{"compound": "SrPdSn3", "space_group": "I4mm", "method": "DFT (r2SCAN)", "shear modulus G [GPa]": 20, "Young's modulus (Y) [GPa]": 54}
{"compound": "Mg2FeH6", "space_group": "Fm-3m", "method": "DFT (PBE)", "shear modulus G [GPa]": 61, "Young's modulus (Y) [GPa]": 145}
{"compound": "Hf2Ga3Sb", "space_group": "Cmcm", "method": "DFT (r2SCAN)", "shear modulus G [GPa]": 59, "Young's modulus (Y) [GPa]": 150}
{"compound": "ordered Mg0.75Cd0.25S", "space_group": "P-43m", "method": "DFT (r2SCAN)", "shear modulus G [GPa]": 20, "Young's modulus (Y) [GPa]": 54}
{"compound": "hexagonal OsB2", "method": "DFT (r2SCAN)", "shear modulus G [GPa]": 202, "Young's modulus (Y) [GPa]": 505, "experiment": "OsB2 (Pmmn): Young's modulus 410 GPa (polycrystal, nanoindentation)"}
{"compound": "Zr2Pt2Sn", "space_group": "P42/mnm", "method": "DFT (r2SCAN)", "shear modulus G [GPa]": 63, "Young's modulus (Y) [GPa]": 167}
{"compound": "Ca3SiO5", "space_group": "P4/mmm", "system": "ISPIN = 1", "method": "DFT (r2SCAN)", "shear modulus G [GPa]": 103, "Young's modulus (Y) [GPa]": 253, "experiment": "Ca3SiO5 (phase not stated): Young's modulus 135 GPa"}
{"compound": "Ca3Ni2Cu2Si4", "space_group": "Immm", "method": "DFT (r2SCAN)", "shear modulus G [GPa]": 46, "Young's modulus (Y) [GPa]": 117}
{"compound": "TaReTe", "space_group": "F-43m", "method": "DFT (r2SCAN)", "shear modulus G [GPa]": 70, "Young's modulus (Y) [GPa]": 187}
{"compound": "LaFeGe3", "space_group": "I4mm", "method": "DFT (r2SCAN)", "shear modulus G [GPa]": 51.6, "Young's modulus (Y) [GPa]": 129}
{"compound": "LiLuSn", "space_group": "F-43m", "system": "no spin", "method": "DFT (r2SCAN)", "shear modulus G [GPa]": 39, "Young's modulus (Y) [GPa]": 94}
{"compound": "LiAlO2", "space_group": "R-3m", "method": "DFT (r2SCAN)", "shear modulus G [GPa]": 82, "Young's modulus (Y) [GPa]": 209}
{"compound": "NiZnSi", "space_group": "F-43m", "method": "DFT (r2SCAN)", "shear modulus G [GPa]": 39, "Young's modulus (Y) [GPa]": 107}
{"compound": "HfCuGe", "space_group": "P63/mmc", "system": "ISPIN = 1", "method": "DFT (r2SCAN)", "shear modulus G [GPa]": 75, "Young's modulus (Y) [GPa]": 192}
{"compound": "Cu3Ru4O12", "space_group": "P-1", "method": "DFT (r2SCAN)", "shear modulus G [GPa]": 49, "Young's modulus (Y) [GPa]": 130}
{"compound": "AgInTe2", "space_group": "Ibam", "method": "r2SCAN+rVV10", "shear modulus G [GPa]": 13.6, "Young's modulus (Y) [GPa]": 34.4}